Computed values

Task: estimate the HSE06 result for usovite-type Ba2CaCuFe2F14.
Answer: calculated VBM–CBM gap 4.69 eV

Q: What does HSE06 give for KRhZnH6 (P312)?
A: The calculated VBM–CBM gap is 3.04 eV.

As measured, MgZn2O3 (alloy, P63mc) has a band gap of 3.99 eV (film, optical transmission).
Q: What does HSE06 give for trigonal magnesium zinc oxide (MgZn2O3) (No. 156) (+1.2% [11-20] uniaxial strain)?
A: The calculated VBM–CBM gap is 2.78 eV.

Q: What does HSE12s give for tetragonal LaLu2In intermetallic (No. 123)?
A: The calculated VBM–CBM gap is 0.00 eV.

Task: estimate the HSE06 result for orthorhombic sodium gallium bismuth antimonide (NaGaBiSb3) (No. 62).
Answer: calculated VBM–CBM gap 0.56 eV

Task: estimate the HSE06 result for orthorhombic rubidium potassium bromide (RbK3Br4) (No. 65).
Answer: calculated VBM–CBM gap 5.62 eV

Q: What does LDA give for a (110)-oriented slab of Y2ZnIn intermetallic (approximately 8 Å thick, with Cd on the outermost In sites)?
A: The calculated VBM–CBM gap is 0.00 eV.

Q: What does HSE06 give for orthorhombic lanthanum platinum antimonide (LaPt2Sb) (No. 62)?
A: The calculated VBM–CBM gap is 0.00 eV.

Q: What does r2SCAN give for Cs2MoIO4F5 (Cmc21)?
A: The calculated VBM–CBM gap is 3.76 eV.

Q: What does vdW-DF-cx give for Ca2PdAgP2 (P-6m2) (on the lattice of Ca2PdCuP2)?
A: The calculated VBM–CBM gap is 0.00 eV.

Task: estimate the HSE06 result for Cs2PaUO6 (Fm-3m).
Answer: calculated VBM–CBM gap 3.80 eV

Task: estimate the HSE06 result for monoclinic K2In2GeO6 (No. 12).
Answer: calculated VBM–CBM gap 3.94 eV

Task: estimate the HSE06 result for orthorhombic Na2ZnH2O (No. 36).
Answer: calculated VBM–CBM gap 4.33 eV

In experiments on unstrained In6S7 (P21/m), the band gap is 0.93 eV (optical band-edge spectroscopy).
Task: estimate the HSE06 result for In6S7 (P21/m) (-2.25% biaxial strain in the (010) plane).
Answer: calculated VBM–CBM gap 0.60 eV

Task: estimate the HSE06 result for hexagonal titanium niobium sulfide (TiNb3S6) (No. 182).
Answer: calculated VBM–CBM gap 0.25 eV

Task: estimate the HSE06 result for rhombohedral ReSi15N32 (No. 148).
Answer: calculated VBM–CBM gap 2.81 eV